formula	space group	system	experiment	functional	remark	result
I41/amd TiO2(101) on I-42d CuGaS2(110)	-	-	-	r2SCAN+rVV10	-	ideal work of separation 0.943 J m⁻²; shortest film–substrate distance 1.89 Å; potential step due to the interface dipole -0.157 eV
orthorhombic Y<sub>4</sub>As<sub>3</sub>Te	Pmmm	neutral yttrium vacancy (V<sub>Y</sub>) (site 2 of 3), 32 atoms/cell	-	PBEsol	-	near-Fermi-level density of states (DOS, window half-width ≈ 0.4 eV) 0.197 states/eV per atom
tetragonal Ta<sub>9</sub>VO<sub>25</sub>	I-4	n-type conduction	-	HSE06 + SOC	-	Seebeck coefficient (1e+18 cm⁻³ doping, 900 K) -681 μV/K; Seebeck coefficient (1e+19 cm⁻³ doping, 900 K) -483 μV/K; Seebeck coefficient (1e+20 cm⁻³ doping, 900 K) -284 μV/K; Seebeck coefficient (1e+21 cm⁻³ doping, 900 K) -97 μV/K
orthorhombic InVBr<sub>3</sub>	Pnma	-	-	r2SCAN+U+rVV10	-	EFG tensor eigenvalue V<sub>zz</sub> for In -3.22 ×10²¹ V/m²; (V<sub>xx</sub> − V<sub>yy</sub>)/V<sub>zz</sub> at the In site 0.58; size of the In NMR quadrupolar coupling C<sub>Q</sub> 60.1 MHz; highest nuclear quadrupole resonance frequency of indium 9.73 MHz; EFG tensor eigenvalue V<sub>zz</sub> for V 0.60 ×10²¹ V/m²; (V<sub>xx</sub> − V<sub>yy</sub>)/V<sub>zz</sub> at the V site 0.86
trigonal YInTeO<sub>6</sub>	P312	-	-	r²SCAN	signs depend on the cell's orientation	piezoelectric strain tensor component d<sub>14</sub> -1.0 pC/N; piezoelectric strain tensor component d<sub>22</sub> 1.5 pC/N
wurtzite ZnTe	P63mc	+3.38% shear strain between [1-100] and [11-20]	ZnTe (P63mc): band gap = 2.3 eV (nanostructure, micro-photoluminescence of single nanowires at room temperature)	HSE06	-	theoretical electronic band gap 2.1 eV
SrMnAgP	P4/nmm	-	-	r²SCAN	-	spectral reflectance R(λ) at 450 nm 35 %; spectral reflectance R(λ) at 550 nm 33 %; spectral reflectance R(λ) at 633 nm 34 %; spectral reflectance R(λ) at 650 nm 35 %
rhombohedral CdZn<sub>4</sub>Se<sub>2</sub>Te<sub>3</sub>	R3m	[1-100] axis strained uniaxially by +1%	-	HSE06	-	theoretical electronic band gap 1.1 eV
β-sodium bisulfate	-	neutral sodium vacancy (V<sub>Na</sub>), Na-rich regime	-	r²SCAN	-	unrelaxed E<sub>form</sub> 6.35 eV; net moment change 1 μ_B
tetragonal Sr<sub>4</sub>Cu<sub>2</sub>WMoO<sub>12</sub>	P4/m	-	-	r²SCAN	-	theoretical electronic band gap 0.9 eV
orthorhombic Mg<sub>8</sub>Au<sub>2</sub>Ga<sub>3</sub>	Cmmm	-	-	r²SCAN	-	400–700 nm absorption cross section per volume of a sphere in water in the small-particle limit 16 μm²/μm³; 700–1350 nm absorption cross section per volume of a sphere in water in the small-particle limit 2.7 μm²/μm³
orthorhombic Ca<sub>3</sub>In<sub>2</sub>O<sub>6</sub>	Pmc2<sub>1</sub>	-	-	r²SCAN	-	frequency of the strongest IR mode 324 cm⁻¹; intensity of the strongest IR band 795 km/mol; total IR intensity 7482 km/mol; frequency of the highest polar LO mode 621 cm⁻¹